Q: What does r2SCAN meta-GGA give for Hf4 Mg1 N5 (space group I4/m)?
A: The cell volume per atom is 11.3 Å³/atom.

As measured, Cl6 Hf1 Hg3 Se2 (P21/c) has a volume of 27.10 Å³/atom (diffraction).
Task: estimate the r²SCAN+rVV10 result for Cl6 Hf1 Hg3 Se2 (space group P-3m1).
Answer: cell volume per atom 28.4 Å³/atom

Q: What does r²SCAN+rVV10 give for Al1 In1 S3 (space group P2_1/m)?
A: The cell volume per atom is 21.9 Å³/atom.

Task: estimate the r2SCAN meta-GGA result for Ag2Sc2ZrO6 (space group C2/m).
Answer: cell volume per atom 15.2 Å³/atom